Computed values

ZnLaSi2 (P2_1/m) (-0.75% uniaxial strain along [100]) was studied in r²SCAN, where its lattice parameter a equals 4.409 Å, its unit-cell edge length b equals 4.289 Å, its c-axis length equals 8.713 Å, its mass density equals 5.425 g cm⁻³, its mean nearest-neighbour (NN) spacing equals 2.620 Å and its smallest first-neighbour distance of zinc equals 2.423 Å.

Sb4MnSe8 (R-3m) (+0.8% biaxial strain in the (0001) plane) was studied in PBEsol, where its lattice parameter a equals 7.846 Å, its c-axis length equals 18.38 Å, its mass density equals 5.968 g cm⁻³, its mean nearest-neighbour (NN) spacing equals 2.698 Å, its smallest first-neighbour distance of antimony equals 2.811 Å and its largest Sb–ligand distance in the first coordination shell equals 2.882 Å.

As substituting for S (site 3 of 3) in La3AgSnS7 (P63) (1 in 28) was studied in r²SCAN, where its lattice parameter a equals 10.48 Å, its c-axis length equals 6.073 Å, its mean shortest interatomic distance from the doping site equals 2.509 Å and its relative variation of the volume per atom equals 0.519 %.

Within PBEsol, CrY2N (C2/m) is found to have a lattice parameter a of 5.873 Å, a unit-cell edge length b of 3.390 Å, a c-axis length of 7.776 Å, a mass density of 5.404 g cm⁻³, a mean nearest-neighbour (NN) spacing of 2.566 Å and an average bond length from Cr to its 12 closest atoms of 3.239 Å.

SnPt8 (I4/mmm) (-1.6% biaxial strain in the (110) plane) was studied in r²SCAN, where its lattice parameter a equals 8.453 Å, its c-axis length equals 3.931 Å, its mass density equals 19.87 g cm⁻³, its mean nearest-neighbour (NN) spacing equals 2.767 Å, its smallest first-neighbour distance of tin equals 2.762 Å and its largest Sn–ligand distance in the first coordination shell equals 2.829 Å.

As measured, GdAs (Fm-3m) has a = 5.864 Å. rocksalt gadolinium arsenide was studied in vdW-DF2, where its lattice parameter a equals 6.058 Å.

An Al substitutional on Fe in Ir3Fe (Pm-3m) (1 in 8) was studied in r²SCAN, where its lattice parameter a equals 3.812 Å, its average nearest-neighbor distance at the 12-coordinate dopant site equals 2.710 Å and its relative variation of the volume per atom equals 0.086 %.

When GdMnO3 (Pnma) is measured, a = 5.866, b = 7.431, c = 5.318 Å (diffraction, on the paper's own axes). Within optB88-vdW, perovskite gadolinium manganite is found to have a lattice parameter a of 5.680 Å, a unit-cell edge length b of 7.612 Å and a c-axis length of 5.333 Å.

Within r²SCAN, Mg4SnSe2Te3 (R3m) is found to have a lattice parameter a of 4.128 Å, a c-axis length of 51.27 Å, a mass density of 4.981 g cm⁻³, a mean nearest-neighbour (NN) spacing of 2.904 Å, a smallest first-neighbour distance of tellurium of 2.935 Å and a largest Te–ligand distance in the first coordination shell of 3.138 Å.

Ti2YLiO6 (R3) (+0.5% uniaxial strain along [11-20]) was studied in HSE06, where its lattice parameter a equals 5.272 Å, its c-axis length equals 13.49 Å, its mass density equals 4.395 g cm⁻³, its mean nearest-neighbour (NN) spacing equals 1.922 Å, its smallest first-neighbour distance of yttrium equals 2.216 Å and its largest Y–ligand distance in the first coordination shell equals 2.372 Å.

NiFe13 (Amm2) (-1.5% biaxial strain in the (100) plane) was studied in PBEsol (remark: doubtful), where its lattice parameter a equals 3.903 Å, its unit-cell edge length b equals 2.384 Å, its c-axis length equals 29.30 Å, its mass density equals 9.557 g cm⁻³, its mean nearest-neighbour (NN) spacing equals 2.383 Å and its smallest first-neighbour distance of iron equals 2.376 Å.

Within r²SCAN, Cd4HgZnSe6 (P3m1) is found to have a lattice parameter a of 4.282 Å and a c-axis length of 21.12 Å.

Experimentally, KMgF3 (Pm-3m) has a = 3.979 Å (cubic perovskite). perovskite KMgF3 (Pm-3m) was studied in RPBE, where its lattice parameter a equals 4.138 Å.

Sc2HfPt3 (Immm) was studied in r²SCAN, where its lattice parameter a equals 3.423 Å, its unit-cell edge length b equals 4.333 Å, its c-axis length equals 15.05 Å, its mass density equals 12.70 g cm⁻³ and its mean nearest-neighbour (NN) spacing equals 2.735 Å.

AlGa2P2Sb (P3m1) (at 3 GPa) was studied in r²SCAN, where its lattice parameter a equals 3.968 Å, its c-axis length equals 9.748 Å, its mass density equals 4.375 g cm⁻³, its mean nearest-neighbour (NN) spacing equals 2.380 Å, its smallest first-neighbour distance of gallium equals 2.331 Å and its largest Ga–ligand distance in the first coordination shell equals 2.606 Å.

As measured, TiB2 (P6/mmm) has a = 3.026, c = 3.213 Å (AlB2 type (C32), X-ray diffraction). Within BLYP, AlB2-type TiB2 (P6/mmm) is found to have a lattice parameter a of 3.043 Å and a c-axis length of 3.290 Å.

In experiments on Ba2MgWO6 (Fm-3m), a = 8.134 Å (295 K, X-ray diffraction). Within HSEsol, double perovskite barium magnesium tungstate is found to have a lattice parameter a of 8.032 Å.

Measurements on MnFeNiGa (F-43m) find a = 5.799 Å (powder X-ray diffraction). Within PBEsol, MnFeNiGa (F-43m) is found to have a lattice parameter a of 5.666 Å, a mass density of 8.736 g cm⁻³ and a mean nearest-neighbour (NN) spacing of 2.453 Å.

Within r²SCAN, a Tl substitutional on Cd (site 1 of 3) in Cd2MgSe3 (C2/m) (1 in 12) is found to have a lattice parameter a of 13.22 Å, a unit-cell edge length b of 3.985 Å, a c-axis length of 11.30 Å, an average nearest-neighbor distance at the 6-coordinate dopant site of 2.912 Å and a relative variation of the volume per atom of 1.044 %.

Within r²SCAN, Mg2Zn3O5 (I4/mmm) (+2% biaxial strain in the (001) plane) is found to have a lattice parameter a of 3.065 Å, a c-axis length of 20.84 Å, a mass density of 5.507 g cm⁻³, a mean nearest-neighbour (NN) spacing of 2.081 Å, a smallest first-neighbour distance of zinc of 2.081 Å and a largest Zn–ligand distance in the first coordination shell of 2.168 Å.

P substituting for O (site 3 of 3) in CaTa4O11 (P6322) (1 in 22) was studied in HSE06, where its lattice parameter a equals 6.221 Å, its c-axis length equals 12.41 Å, its average nearest-neighbor distance at the 2-coordinate dopant site equals 2.527 Å and its relative variation of the volume per atom equals 1.945 %.

When Ga4Bi2O9 (Pbam) is measured, a = 7.934, b = 8.301, c = 5.903 Å (four-circle X-ray diffraction, on the paper's own axes). Within revPBE, Ga4Bi2O9 (Pbam) is found to have a lattice parameter a of 8.148 Å, a unit-cell edge length b of 8.540 Å and a c-axis length of 6.043 Å.

Experiment gives Os (P63/mmc) a = 2.735, c = 4.319 Å (hcp, 293 K). Within r2SCANh, hcp osmium is found to have a lattice parameter a of 2.731 Å and a c-axis length of 4.294 Å.

Within HSE06, AlIn2GaP3Sb (Pm) (+1.6% biaxial strain in the (001) plane) is found to have a lattice parameter a of 7.273 Å, a unit-cell edge length b of 4.205 Å, a c-axis length of 7.138 Å, a mass density of 4.378 g cm⁻³, a mean nearest-neighbour (NN) spacing of 2.462 Å and a smallest first-neighbour distance of phosphorus of 2.379 Å.